Calculated properties

| compound | space group | system | functional | remark | result | expt. |
|---|---|---|---|---|---|---|
| Nb2P4O15 | #4 | electrons as charge carriers | HSE06 + SOC | The electrons are so heavy that they may hop rather than move in bands, which the calculation assumes | thermopower at 900 K for a doping level of 1e+18 cm⁻³ -731 uV/K; thermopower at 900 K for a doping level of 1e+19 cm⁻³ -533 uV/K; thermopower at 900 K for a doping level of 1e+20 cm⁻³ -334 uV/K; thermopower at 900 K for a doping level of 1e+21 cm⁻³ -129 uV/K | - |
| CdSb-type zinc monoantimonide | - | - | r2SCAN | - | bulk modulus B 56 GPa | bulk modulus 54.75 GPa (single crystal, 300 K, Hill average of ultrasonic elastic constants) |